DFT results

crystal	symmetry	system	method	V/N [Å^3/atom]	experimental value
intermetallic Ni₃Pt₁₂Cu	P4/mmm	-	r²SCAN	14.3	-
platinum oxide (Pt₃O₈)	R3̄	-	DFT-LDA	10.2	-
BiCu₂SbS₄	Pmn2₁	-	r2SCAN+rVV10	21.0	-
NaCl-type rubidium bromide	-	-	GGA-PBEsol	40.1	volume = 40.65 Å³/atom (diffraction)
intermetallic Ca₂Pd₂Au₁₅	R3̄m	-	r²SCAN	19.3	-
CaZnSi₂O₆ clinopyroxene	-	-	PBE0	11.2	volume = 11.10 Å³/atom (298 K, diffraction)
calcium yttrium gold telluride (CaYAuTe₃)	C2/m	-	r2SCAN+rVV10	29.6	-
potassium scandium neptunium chloride (KScNpCl₆)	C2/c	-	r2SCAN+U	31.3	-
nickel germanide (NiGe₄)	R3̄m	-	r²SCAN	18.8	-
CuCrHfS4	P2/m	-	r²SCAN	18.1	-
intermetallic TiZn₂	P3̄m1	-	r2SCAN+SOC	14.7	TiZn2 (P63/mmc): volume = 15.19 Å³/atom (diffraction)
barium magnesium lead oxide (Ba₆MgPbO₂)	Fm3̄m	(001) biaxial strain, ε = +2%	r2SCAN+rVV10	34.0	-
intermetallic VWNi₂	I4̄m2	-	r²SCAN	12.7	-
iridium tungsten oxide (Ir₂WO₆)	Pbcn	-	B3LYP	11.1	-
hexagonal hafnium diboride	-	-	r²SCAN	9.9	volume = 9.90 Å³/atom (diffraction)
intermetallic Sc₈In	I4/mmm	-	GGA-PBEsol	23.2	-
Ba3Sr6In	P21/m	-	r²SCAN	55.1	-
V₂Si₅C₇	R3m	-	r²SCAN	10.7	-
full-Heusler ZrCo₂Ga	Fm3̄m	(001) biaxial strain, ε = +2%	r²SCAN	14.0	-
K5CuAs2	P63/mmc	-	r2SCAN+rVV10	32.6	volume = 29.38 Å³/atom (diffraction)
Ga2Al3P4As	Imm2	at 4 GPa	PET-OMAD-S (machine-learned potential)	19.8	-
elpasolite Cs₂NaGdF₆	-	-	r²SCAN	18.8	-
NaY(SeO3)2	Pna21	-	r²SCAN	14.7	volume = 14.68 Å³/atom (diffraction)
TbDySi2O7	C2	-	r²SCAN	13.1	-